First-principles data

[r2SCAN] Sr2PtGe in P21/m: C11 = 80.2 GPa, C12 = 35.3 GPa, C13 = 31.5 GPa, C22 = 99.5 GPa, C23 = 20.0 GPa, C33 = 72.3 GPa
[r2SCAN+rVV10] Ba₄SnTeI₂ in P2/m, monoclinic: cell volume per atom = 45.2 Å3/atom
[r2SCAN] Sr₃Ga₄Si₂ in C2/m, monoclinic: Ga 4s PDOS per atom integrated over occupied states = 1.1, centre of gravity of the occupied Ga 4s states with respect to the Fermi energy = -7.20 eV, Ga 4p PDOS per atom integrated over occupied states = 2.7, centre of gravity of the occupied Ga 4p states with respect to the Fermi energy = -2.78 eV, Si 3p PDOS per atom integrated over occupied states = 3.3, centre of gravity of the occupied Si 3p states with respect to the Fermi energy = -2.92 eV
[r2SCAN] Mg2TaN3 in Cmc21, at 600 K: force from third-order IFCs as % of that from second-order IFCs at classical thermal displacements = 20, percentage contribution of four-phonon processes to the scattering of heat-carrying phonons = 5, coherence contribution to lattice thermal conductivity in percent = 2
[r2SCAN] YCu₂Si₂ in I4/mmm, tetragonal: one-dimensional rms displacement of Y atoms at 0 K = 0.037 angstrom, one-dimensional rms displacement of Cu atoms at 0 K = 0.044 angstrom, one-dimensional rms displacement of Si atoms at 0 K = 0.047 angstrom
[r2SCAN+rVV10] SiO₂(100) (I4̄2d)/cubic ScNiSb(110) interface: shortest interatomic distance across the interface = 1.94 angstrom
[r2SCAN] Pd₃Ir gate electrode on a-ZrO₂ (remark: a learned potential made the glass; this method failed a lab check: effective work function on HfO₂): effective workfunction Φ_eff = 4.812 eV
[r2SCAN] LiSr₂La₂RuO₈ in Imm2, orthorhombic: distance to the convex hull = 23 meV atom⁻¹, cohesive energy of the solid = 5.79 eV atom⁻¹, density = 6.05 g cm⁻³
[r2SCAN] LaY₂Mg₃ in P4/mmm, tetragonal: volume dependence of the magnetic moment, ∂ln m/∂ln V = 8.57, bulk modulus B = 38.2 GPa
[r2SCAN] Nb2FeAu in P4/mmm: main component Vzz of the EFG tensor at Nb = -1.14 ×10²¹ V/m², unsigned quadrupole coupling constant (QCC) of Nb = 8.80 MHz, maximum niobium nuclear quadrupole resonance (NQR) frequency = 1.45 MHz, main component Vzz of the EFG tensor at Fe = -0.82 ×10²¹ V/m², EFG asymmetry parameter η at the Fe site = 0.01
[r2SCAN] Sc₅Al₂As in I4/mcm, tetragonal: ρλ along the worst axis = 33.9 ×10⁻¹⁶ Ω m²
[r2SCAN] Ca on GaP(100): interfacial energy = -2.74 J/m^2
[HSE06] CuTaO₃ in R3̄, rhombohedral: calculated Eg^dir = 2.98 eV, calculated SOC-corrected band gap = 2.94 eV, calculated spin-orbit-corrected direct band-gap energy = 2.94 eV; vs experiment: CuTaO3 (R-3c): band gap = 2.23 eV (powder, diffuse reflectance)
[rVV10] Ru₂Ni₃ in C2/m, monoclinic: calculated energy gap = 0.00 eV
[HSE06] MgY2Se3, (001) film, about 9 Å thick (on the ordered crystal's own axes), with Sc for the outermost Y: calculated energy gap = 0.00 eV
[HSE06 + spin-orbit coupling] Bi₂ZnO₄ in C2/m, monoclinic, conduction electrons: thermopower at 600 K for a doping level of 1e+18 cm⁻³ = -558 μV/K, thermopower at 600 K for a doping level of 1e+19 cm⁻³ = -361 μV/K, thermopower at 600 K for a doping level of 1e+20 cm⁻³ = -177 μV/K, thermopower at 600 K for a doping level of 1e+21 cm⁻³ = -54 μV/K